First-principles data

Calculations on CdPo in P42/mnm with r²SCAN yield an E<sub>f</sub> of -0.32 eV/atom.
When SrAl2O4 (P21) is measured, the formation enthalpy is -2325 kJ/mol (298 K, Barin's thermochemical tables). Calculations on strontium aluminate in P2<sub>1</sub> with BLYP yield an E<sub>f</sub> of -3.30 eV/atom.
With r²SCAN, we obtain for Sn<sub>2</sub>GaInCu<sub>12</sub> in P-6m2 an E<sub>f</sub> of -0.01 eV/atom.
Calculations on Heusler InNi<sub>2</sub>Mg with MS-PBEl yield an E<sub>f</sub> of -0.19 eV/atom.
Calculations on a 2D form of VMoTe<sub>4</sub> in Cm (1 layer) with HSE06+D3(BJ) (remark: doubtful: it includes the strain energy of another functional's geometry) yield an E<sub>f</sub> of -0.13 eV/atom.
With vdW-DF-cx, we obtain for Ba4SbTe2I in I4/mmm an E<sub>f</sub> of -1.81 eV/atom.
With r2SCAN+rVV10, we obtain for Cd<sub>30</sub>Hg<sub>4</sub>Te in P1 an E<sub>f</sub> of -0.01 eV/atom.
Calculations on KCuSe in P4/nmm with HSE (remark: doubtful: it includes the strain energy of another functional's geometry) yield an E<sub>f</sub> of -0.77 eV/atom.
Calculations on Mg3Rh2CuIn3 in P-62m with HSE yield an E<sub>f</sub> of -0.39 eV/atom.
With r²SCAN, we obtain for Pd<sub>4</sub>La<sub>3</sub> in R-3 an E<sub>f</sub> of -0.86 eV/atom.
Calculations on half-Heusler MnIrSb in F-43m with r²SCAN yield an E<sub>f</sub> of -0.39 eV/atom.
With r2SCAN+rVV10, we obtain for In<sub>11</sub>Se<sub>16</sub> in P3m1 (no spin) an E<sub>f</sub> of -0.62 eV/atom.
Calculations on C6H18Cl4P2W in P21/c with r2SCAN+rVV10 yield an E<sub>f</sub> of -0.40 eV/atom.
With r²SCAN, we obtain for Rh<sub>2</sub>GaBa<sub>5</sub>O<sub>11</sub> in Pnma an E<sub>f</sub> of -2.23 eV/atom.
Calculations on Pu<sub>2</sub>CdK<sub>3</sub>O<sub>9</sub> in Cm with r2SCAN+U yield an E<sub>f</sub> of -2.22 eV/atom.
With GGA-PBEsol, we obtain for Hg<sub>3</sub>Cd<sub>4</sub>S<sub>6</sub>Se in R3m an E<sub>f</sub> of -0.42 eV/atom.
Calculations on 3R-silver indium oxide with r²SCAN yield an E<sub>f</sub> of -1.25 eV/atom.
With r²SCAN, we obtain for Sn2AsP in Amm2 an E<sub>f</sub> of -0.03 eV/atom.
Calculations on ZrYC<sub>2</sub> in P4/mmm with MACE-MPA-0 (machine-learned potential) yield an E<sub>f</sub> of -0.41 eV/atom.
Calculations on Mn<sub>2</sub>Rb<sub>3</sub>I<sub>2</sub>Br<sub>5</sub> in I4/mmm with r2SCAN+U+rVV10 yield an E<sub>f</sub> of -1.55 eV/atom.
Calculations on PtPd<sub>2</sub>Sc<sub>5</sub> in I4/mcm with r²SCAN yield an E<sub>f</sub> of -0.80 eV/atom.
With BEEF-vdW, we obtain for TaNi2Al2Ge in I4/mmm an E<sub>f</sub> of -0.38 eV/atom.
With HSE, we obtain for indium gallium zinc oxide in P2<sub>1</sub>/m an E<sub>f</sub> of -1.73 eV/atom.
With HSE, we obtain for SnTiPb<sub>2</sub>O<sub>6</sub> in Pmm2 an E<sub>f</sub> of -1.86 eV/atom.
Calculations on BiPd<sub>5</sub> in C2/m with r²SCAN yield an E<sub>f</sub> of -0.20 eV/atom.
Calculations on GaBaN in Cmcm with r²SCAN yield an E<sub>f</sub> of -0.64 eV/atom.
With HSE, we obtain for BaCaGa4O8 in Imm2, #44 an E<sub>f</sub> of -2.33 eV/atom.
Calculations on NpAc<sub>2</sub>Cs<sub>3</sub>Te<sub>6</sub> in C2/m with r2SCAN+rVV10 yield an E<sub>f</sub> of -1.66 eV/atom.
Calculations on ZnCuK<sub>2</sub>F<sub>6</sub> in P4/mmm with r²SCAN yield an E<sub>f</sub> of -2.60 eV/atom.
Calculations on a randomly mixed alloy of Mg<sub>0.875</sub>Zn<sub>0.125</sub>SiN<sub>2</sub> in Pna2<sub>1</sub> with r²SCAN yield an E<sub>f</sub> of -1.32 eV/atom.
Calculations on ilmenite-type CaPbO3 in R-3 with TM yield an E<sub>f</sub> of -1.89 eV/atom.
Calculations on Mn<sub>21</sub>Ta<sub>2</sub>C<sub>6</sub> in Fmm2 with r²SCAN yield an E<sub>f</sub> of -0.01 eV/atom.